Calculated properties

| formula | space group | system | lab value | functional | remark | result |
|---|---|---|---|---|---|---|
| Ba3Bi2(PO4)4 | C2/c, No. 15 | - | volume 14.60 Å³/atom (diffraction) | r2SCAN | - | volume 15 Å³ per atom |
| TaW6 | - | slab cut parallel to the (10-10) plane, about 10 Å thick ({541} on the underlying cubic axes), with Mo for the outermost W | - | HSE06 | - | density of states within about 0.2 eV of the Fermi level 0.451 states/eV per atom |
| LaYSc2Au4Ga4 | C2/m, No. 12 | - | - | r2SCAN | - | mean distance from Y to its 14 nearest neighbours 3.325 Å; mean distance from La to its 14 nearest neighbours 3.348 Å |
| MoCrRhIr | Pmmm, No. 47 | - | - | r2SCAN | - | elastic constant (C44) 198 GPa; elastic constant (C55) 179 GPa; elastic constant (C66) 164 GPa |
| Zr2Cd | P63/mmc, No. 194 | - | - | r2SCAN | - | volume 22 Å³ per atom |
| VRu3 | P63/mmc | - | - | r2SCAN | - | elastic constant (C11) 438 GPa; elastic constant (C12) 220 GPa; elastic constant (C13) 209 GPa; elastic constant (C33) 487 GPa; elastic constant (C44) 117 GPa |
| LaBiS3 | P21/m, No. 11 | - | - | r2SCAN and r2SCAN+rVV10 | - | static dielectric constant 38 |
| WO(P2O7) | C2/m, No. 12 | - | - | GW (G0W0 from r2SCAN) | - | calculated least direct gap 4.79 eV; quasiparticle weight at valence top 0.77; quasiparticle weight at conduction bottom 0.80; calculated band gap with spin-orbit coupling 4.76 eV; calculated least direct gap with spin-orbit coupling 4.78 eV |
| Ca2MgScSe4 | P2/m, No. 10 | - | - | r2SCAN | - | elastic constant (C46) 11.5 GPa |
| CuAl5Te8 | F-43m, No. 216 | - | - | r2SCAN+SOC | - | valence spin splitting 1 meV; conduction spin splitting 0.00 meV |
| YB3O6 | Ibam | Be on B's site, site 4b at 0.5 0 0.25 | - | r2SCAN with HSE06 band edges | further charges may be stable | unpaired electrons (charge 0) 1; unpaired electrons (charge -1) 0.00 |
| La2MgNi4As3 | P-4m2, No. 115 | - | - | r2SCAN | - | colour CIELAB (L*) 74; colour CIELAB (a*) -2; colour CIELAB (b*) 3; colour CIELAB (C*) 3 |
| carbon tetrafluoride phase II | - | at 6 GPa | - | HSE06+D3 | - | calculated band gap 12.8 eV |
| Ga2AlCrO6 | R3, No. 146 | - | - | r2SCAN+U | - | electrons per atom (filled shells, Cr 3d) 4.1; band centre from the valence band top (filled shells, Cr 3d) -1.90 eV; electrons per atom (filled shells, O 2p) 5.0; band centre from the valence band top (filled shells, O 2p) -3.30 eV |
| WMoSe4 | P-3m1 | - | - | r2SCAN+rVV10 | - | energy above hull 1 meV/atom; cohesive energy 4.89 eV/atom; density 7.98 g/cm³; formation energy with spin-orbit coupling -0.671 eV/atom |
| Hf2CrCo3 | R-3m | - | - | r2SCAN | - | states at Fermi level with spin-orbit coupling 0.85 per eV per atom; cohesive energy with spin-orbit coupling 5.07 eV/atom |
| PoGa2S4 | I4/m, No. 87 | +2.4% biaxial strain in the (001) plane | - | PBEsol | - | lowest optical phonon at the zone centre (negative if imaginary) 90.85 cm⁻¹; mean electronic relative permittivity 7.453; long-wavelength refractive index (mean over directions) 2.730; birefringence (extraordinary less ordinary index) -0.381 |
| Hf3FeAl3Si2 | P-62m, No. 189 | - | - | r2SCAN | - | electrons per atom (filled shells, Si 3p) 3.0; band centre from the Fermi level (filled shells, Si 3p) -4.07 eV |
| V2O2(CN2) | P-3m1 | - | - | r2SCAN | - | field gradient Vzz (O) -1.51 ×10²¹ V/m²; field gradient's asymmetry (O) 0.00; quadrupole coupling size (O) 0.936 MHz; highest NQR line (O) 0.281 MHz; field gradient Vzz (N) 1.72 ×10²¹ V/m²; field gradient's asymmetry (N) 0.00 |
| Y2Rh5SnSi2 | P4/mbm, No. 127 | - | - | r2SCAN | - | wavelength (dip in reflectance) 390 nm; reflectance (dip in reflectance) 37 % |
| RuWO6 | P2 | - | - | r2SCAN+rVV10 | - | largest atomic moment 1.01 μB; magnetisation 0.00 T |
| Th6Sn2As | P-62m | - | - | Meep, on r2SCAN | - | wire-grid extinction ratio at 365 nm 25.0 dB; wire-grid transmittance at 365 nm 65 % |
| TiAu4 | I4/m, No. 87 | +1.6% biaxial strain in the (110) plane | - | EAM (force field) | - | lowest optical phonon at the zone centre (negative if imaginary) 69.54 cm⁻¹ |
| RbAuNpSe3 | Cmcm, No. 63 | - | - | r2SCAN+rVV10 | - | volume 28 Å³ per atom |
| RbKCdS2 | I-4m2, No. 119 | - | - | PBEsol | doubtful | mean electronic relative permittivity 5.028; long-wavelength refractive index (mean over directions) 2.242 |
| V2CoPt2 | C2/m, No. 12 | - | - | r2SCAN | - | plasma frequency 2.53 eV; rms Fermi velocity 2.18 ×10⁵ m/s; resistivity times mean free path 19.3 ×10⁻¹⁶ Ω m²; lowest plasma frequency 2.29 eV; highest plasma frequency 2.76 eV; resistivity times mean free path along best axis 16.5 ×10⁻¹⁶ Ω m² |
| Ca6Ag2Hg(101) surface | Immm, No. 71 | - | - | r2SCAN | - | work function 3.1 eV |
| Sc2RhO5 | Cc, No. 9 | - | - | HSE06 | the magnetic order is undecided | largest atomic moment 0.48 μB; magnetisation 0.13 T; lead of parallel spins over the best other order 24 meV per magnetic atom |
| Pr2Te4O11 | C2/c, No. 15 | - | - | HSEsol | 4f levels left out | calculated least direct gap 4.79 eV |
| Pt2PTe3 | P-3m1, No. 164 | - | - | r2SCAN | - | density 9.393 g/cm³; mean distance to the nearest neighbour 2.592 Å; lattice constant a 7.915 Å; lattice constant c 5.240 Å; mean distance from Pt to its 6 nearest neighbours 2.628 Å |
| Ta9Ir8AuGa2Ge7 | I-4m2 | - | - | r2SCAN | - | volume 18 Å³ per atom |
| perovskite YGaO3 | Pnma | Ga and Y on each other's sites, charge: 0 | - | r2SCAN | - | energy to exchange two nearby atoms 2.64 eV |